Computed values

Ba2BiTaO6 [R-3] was studied in r2SCAN, where its density equals 8.00 g/cm³, its energy above competing phases equals 10 meV/atom and its cohesive energy equals 5.91 eV/atom. CsRb(BH4)2 [R-3m] was studied in r2SCAN, where its volume equals 15.1 Å³ per atom. Within PBE+D3(BJ), trigonal As2 Ba1 Mg2 [P-3m1] (lattice fixed to that of BaMg2Sb2) is found to have a hole mass (harmonic mean over directions) of 0.205 m_e. shandite-type Ni3Sn2S2 was studied in PBEsol, where its density of states within about 0.2 eV of the Fermi level equals 0.508 states/eV per atom. LiSiBO4 [I-4] was studied in r²SCAN, of the electrons alone, at long wavelengths, where its birefringence equals 0.011 and its refractive index equals 1.618. hexagonal La1 O3 Y1 [P-6m2] was studied in GW (G0W0@PBE), where its calculated band gap equals 3.21 eV. rhombohedral Ac3 S3 Sb1 [R3c] was studied in r²SCAN+rVV10, where its formation energy equals -2.21 eV per atom. Within r2SCAN, zinc-blende CdTe is found to have a volume of 35.3 Å³ per atom. Experiment gives it a volume of 34.01 Å³/atom (diffraction). Within r²SCAN+D4, triclinic Br3 I5 Nb2 [P1] is found to have a net magnetic moment of 0.00 μB per atom. Within PBEsol, rhombohedral Ba1 F6 Pb1 [R-3] is found to have a strongest Raman line above 50 cm⁻¹ of 497 cm⁻¹, a scattering efficiency of the strongest Raman line above 50 cm⁻¹ of 392.2 10⁻⁹ per cm and steradian, a scattering efficiency of all the Raman lines above 50 cm⁻¹, longitudinal ones aside of 612.6 10⁻⁹ per cm and steradian, a share of the strongest Raman line in the area of all above 50 cm⁻¹, longitudinal ones aside of 64 % and a highest vibration at Γ, without the longitudinal shift of 497 cm⁻¹. tetragonal Cs1 F2 Tl1 [P4/nmm] was studied in r²SCAN+rVV10, where its density equals 7.04 g/cm³ and its cohesive energy equals 3.55 eV/atom. Within HSE06, monoclinic Fe1 K1 Se2 [C2/m] is found to have a calculated least direct gap of 2.21 eV. Within r2SCAN, hexagonal Cu1 Si1 Sr1 [P6_3/mmc] is found to have a density of 4.38 g/cm³, an energy above competing phases of 22 meV/atom, a cohesive energy of 3.84 eV/atom and a states at Fermi level of 0.63 per eV per atom. Within optB88-vdW, tetragonal In1 N2 Sc1 [P-4m2] (-0.5% biaxial strain parallel to (001)) is found to have a mean electron effective mass of 0.27 electron masses. hexagonal B2 Gd1 Ir3 [P6/mmm] was studied in r2SCAN (remark: the magnetic order is undecided), where its largest atomic moment equals 7.18 μB, its magnetisation equals 0.00 T, its size of the spin polarisation at Fermi level equals 0.0 % and its lead of parallel spins over the best other order equals -3 meV per magnetic atom. Within r²SCAN+rVV10, hexagonal Bi [P6/mmm] is found to have a formation energy of 0.10 eV per atom.